Computed values

| Formula | Symmetry | System | Theory | Remark | Result | observed |
|---|---|---|---|---|---|---|
| Cr₂MoSe₄Te₂ | P3m1 | - | HSEsol | not the ground state; doubtful | theoretical band gap 0.00 eV | - |
| La₂O₂Te | I4/mmm | +2.25% uniaxial strain along [110], other dimensions held | r2SCAN meta-GGA | - | theoretical minimum vertical band gap 2.564 eV | - |
| Y₄Pd₁₅Sb | P4/mmm | - | r2SCAN meta-GGA | - | Bader partial charge averaged over Y sites 1.74 e; Bader partial charge averaged over Pd sites -0.51 e; Bader partial charge averaged over Sb sites 0.67 e | - |
| Sr₄InSi₃ | Pmm2 | - | r2SCAN meta-GGA | - | incompressibility 41 GPa | - |
| Ca(NH₂)₂ | P2₁/c | - | r2SCAN meta-GGA | - | effective mass of electrons 0.48 m0 | - |
| Y₅CuZn₄ | P4/mmm | - | r2SCAN meta-GGA | - | real part of the relative permittivity at 633 nm 1.6; imaginary part of the dielectric function at 633 nm 16 | - |
| La6BiS4 | Cmcm | - | r²SCAN+rVV10 | - | minimum lanthanum–sulfur bond distance d_min 2.86 Å; minimum lanthanum–bismuth bond distance d_min 3.27 Å | - |
| rock-salt CsI | - | - | r²SCAN+rVV10 | - | mean phonon frequency ⟨ω⟩ for Cs atoms 52 1/cm; mean phonon frequency ⟨ω⟩ for I atoms 51 1/cm | - |
| CuOsF₆ | P-1 | - | r²SCAN+U | - | theoretical band gap 0.36 eV | - |
| Gd2Ir2O7 | Fd-3m | - | r2SCAN meta-GGA | - | logarithmic volume derivative of the magnetic moment 0.02; bulk modulus B 215 GPa | - |
| ZrTiGe₂O₈ | Immm | at 5 GPa | r2SCAN meta-GGA | - | lowest zone-centre optic mode frequency (negative when imaginary) 54.79 1/cm | - |
| chalcopyrite CuGaS₂ | I-42d | - | HSEsol | - | ion-clamped dielectric constant 6.47; min. optical phonon freq. (Γ point) 84 1/cm; max. Gamma-point phonon frequency (incl. LO/TO splitting) 406 1/cm; mean wavenumber of the polar vibrational modes 261 1/cm | electronic permittivity 6.15 (298 K) |
| perovskite KMgF3 | Pm-3m | - | r²SCANh | - | elastic stiffness coefficient c33 152 GPa; elastic stiffness coefficient c44 51.2 GPa; elastic stiffness coefficient c66 51.2 GPa | C44 50 GPa (298 K, ultrasonic pulse superposition) |
| YNiSi | P4/nmm | - | DFT (PBEsol) | - | lowest zone-centre optic mode frequency (negative when imaginary) 115.2 1/cm | - |
| C₁₄H₁₂CdN₆O₂S₂ | P2₁/c | - | r²SCAN+rVV10 | - | main component V_zz of the EFG tensor at Cd -7.68 ×10²¹ V/m²; cadmium electric field gradient (EFG) asymmetry parameter 0.79; main component V_zz of the EFG tensor at O -14.7 ×10²¹ V/m²; oxygen electric field gradient (EFG) asymmetry parameter 0.35; absolute value of the nuclear quadrupole coupling constant of oxygen 9.09 MHz; position of the highest-frequency peak in the oxygen NQR spectrum 2.66 MHz | - |
| CaMg₂ZnF₈ | Cmmm | mobile holes (h⁺) | r²SCAN + SOC | - | Seebeck coefficient (1e+18 cm⁻³ doping, 900 K) 890 uV/K; Seebeck coefficient (1e+19 cm⁻³ doping, 900 K) 692 uV/K; Seebeck coefficient (1e+20 cm⁻³ doping, 900 K) 494 uV/K; Seebeck coefficient (1e+21 cm⁻³ doping, 900 K) 295 uV/K | - |
| CsKNaAs | P-3m1 | - | r²SCAN+rVV10 shifted to the HSE06 gap | - | zero-frequency electronic refractive index 2.59; ion-clamped dielectric constant 6.72; refractive index at 589 nm 2.92; static electronic birefringence 0.050; Δn at 589 nm 0.068; direct optical absorption onset E_onset at 1 μm⁻¹ 1.13 eV | - |
| Tl2TiGe3O9 | P63/m | - | r2SCAN meta-GGA | - | Ge 4s orbital occupancy per atom 0.5; mean energy of the filled germanium 4s states measured from the valence band edge -7.61 eV; Ge 4p orbital occupancy per atom 1.0; mean energy of the filled germanium 4p states measured from the valence band edge -4.53 eV; O 2p orbital occupancy per atom 5.0; mean energy of the filled oxygen 2p states measured from the valence band edge -2.63 eV | - |
| CsTcBr6 | C2/m | - | r²SCAN+rVV10 | - | Tc magnetic moment 1.93 Bohr magnetons | - |
| BaMg2O3 | Immm | -2.25% biaxial strain in the (010) plane | rigid-ion Morse (force field) | - | strain energy per atom 8.470 meV per atom; mean biaxial stress (tension positive) -4.757 GPa | - |
| TlCd(NO₂)₃ | R3 | - | r2SCAN meta-GGA | - | largest phonon frequency in the Brillouin zone 1383 1/cm; maximum ω_LO(Γ) 1383 1/cm; first moment of the normalized phonon density of states 437 1/cm; Debye temperature Θ_D based on the mean phonon frequency ⟨ω⟩ 839 K; largest gap in the vibrational density of states (VDOS) 442 1/cm; vibrational energy at 0 K 81.3 meV per atom | - |
| V₆MnGa₅ | Cmmm | - | r2SCAN meta-GGA | - | Fermi-level density of states 0.35 per eV per atom | - |
| brookite (TiO₂) | - | -1.6% uniaxial strain along [001] | r2SCAN meta-GGA | - | strain energy per atom 1.883 meV per atom; applied uniaxial stress (σ > 0 for tension) -3.576 GPa | - |
| SO₂ | P2₁ | at 6 GPa | rVV10 | - | lowest zone-centre optic mode frequency (negative when imaginary) 87.74 1/cm | - |